DFT results

| Crystal | Space group | Theory | Theoretical minimum direct band gap with spin-orbit coupling [eV] | measured |
|---|---|---|---|---|
| C8H14INO2Si | P21 | r2SCAN+rVV10 | 2.36 | - |
| Ca2InSbO6 | P21/c | r2SCAN | 3.27 | band gap = 4.5 eV (powder, diffuse reflectance) |
| TlC3ON3 | C2/c | r2SCAN | 1.77 | - |